DFT results

formula  space group  case  functional  remark  result  observed
hcp Tl (10-10) grown on tetragonal Cu₂WS₄ (001)  -  -  r2SCAN+rVV10  -  shortest distance across 3.01 Å; interface dipole -0.77 eV  -
orthorhombic Nb₃B₄  #71  -  r2SCAN meta-GGA  -  density 7.30 g/cm³; energy above competing phases -6 meV/atom; cohesive energy 7.11 eV/atom; states at Fermi level 0.28 per eV per atom  density = 7.277 g/cm³ (X-ray density)
monoclinic Sn₂Bi₃InSe₈  #12  point defect S(Se) (next to 3 Bi), 6.25% S  HSE06 hybrid DFT  -  computed widest gap near the Fermi level 0.760 eV; computed gap between filled and empty levels 0.760 eV  -
tetragonal TbRhSi₃  #107  -  HSE06 hybrid DFT  -  undoped Seebeck coefficient with scattering by density of states (300 K) 5 μV/K; undoped Seebeck coefficient with scattering by density of states (600 K) 8 μV/K; undoped Seebeck coefficient with scattering by density of states (900 K) 9 μV/K  -
MgHg2MnTe4  P-4m2  -  DFT (PBEsol)  not the ground state  lowest optical phonon at the zone centre (negative if imaginary) 21.86 cm⁻¹  -
Ta2NbIn  P4/mmm  -  r2SCAN meta-GGA  -  interband ε2 (3 eV) 21; interband ε2 (5 eV) 14  -
monoclinic CuMnBr₄  #3  -  HSE06 hybrid DFT  -  computed least direct gap 1.12 eV  -
tetragonal LaScPd₆  #123  -  r2SCAN meta-GGA  -  resistivity times mean free path along worst axis 21.2 ×10⁻¹⁶ Ω m²  -
tetragonal Ba₂Ni  #136  -  r2SCAN meta-GGA  -  electrons per atom (filled shells, Ba 5p) 6.0; band centre from the Fermi level (filled shells, Ba 5p) -14.06 eV; electrons per atom (filled shells, Ni 3d) 9.2; band centre from the Fermi level (filled shells, Ni 3d) -1.26 eV  -
CuNiCr4Se8  F-43m  -  r2SCAN meta-GGA  -  electrons per atom (filled shells, Se 4p) 4.6; band centre from the Fermi level (filled shells, Se 4p) -3.17 eV  -
monoclinic In₃GaPSb₃  #6  +3% shear strain between [001] and [010]  CAM-B3LYP  -  energy relative to the unstrained cell 3.566 meV/atom; shear stress 1.229 GPa  -
MgSe2O5  Pbcn  -  the Bethe-Salpeter equation (on r2SCAN's bands)  -  binding energy of the lowest singlet exciton by the Bethe-Salpeter equation 0.842 eV; height of the first bright exciton above the lowest singlet 101 meV; separation of the lowest singlet from the first that isn't dark 101 meV; total oscillator strength of the first bright exciton 1.26 per nm³; best-polarised oscillator strength of the first bright exciton 3.8 per nm³; height of the lowest singlet exciton above the lowest triplet 369.1 meV  -
BaNiCuSi  P-6m2  -  r2SCAN meta-GGA  -  width of hyperbolic range 0.09 eV; mean interband ε2 from 800 to 2500 nm 19  -
TaO2  I41/a  -  MACE-MPA-0 (machine-learned potential)  -  volume 12.0 Å³ per atom  volume = 11.31 Å³/atom (diffraction)
Al2AsP  I-42d  holes  r2SCAN+SOC  -  highest power factor over relaxation time (with a coefficient of at least 100 microvolt per K, 300 K) 15 ×10¹⁰ W/(m K² s)  -
cubic Hf₃Ru  #223  -  PET-MAD-S 1.6 (machine-learned potential)  -  volume 19.2 Å³ per atom  -
monoclinic LiCe(CN₂)₂  #11  -  r2SCAN meta-GGA  -  field gradient Vzz (Li) 0.14 ×10²¹ V/m²; field gradient's asymmetry (Li) 0.58; quadrupole coupling size (Li) 0.136 MHz; highest NQR line (Li) 0.072 MHz  -
orthorhombic Gd₄Au₂O₉  #60  -  r2SCAN meta-GGA  -  electron mass (along c) 0.99 m_e; electron mass (along a) 1.6 m_e; electron mass (along b) 3.2 m_e  -
hexagonal LaY₃  #187  -  HSE06 hybrid DFT  -  bulk modulus 37 GPa  -
tetragonal PrMnRhSi₂  #119  -  r2SCAN meta-GGA  -  shear modulus 81 GPa; Young's modulus 199 GPa  -
monoclinic La₄SeS₃O₄  #8  at 2 GPa  PBEsol+D3  doubtful  hole mass (harmonic mean over directions) 0.853 m_e  -
monoclinic Y₂NiMnO₆  #12  -  r2SCAN+U  -  energy above hull 54 meV/atom; density 5.92 g/cm³  -
monoclinic CuTe  #12  -  r2SCAN meta-GGA  -  interband ε2 (0.5 eV) 29; interband ε2 (0.75 eV) 32; interband ε2 (1 eV) 26; interband ε2 (1.25 eV) 16; interband ε2 (1.5 eV) 8.2; interband ε2 (2 eV) 4.4  -
tetragonal CuAu₆Al  #139  -  r2SCAN meta-GGA  -  permittivity at 633 nm (ε1) -14; permittivity at 633 nm (ε2) 5.9  -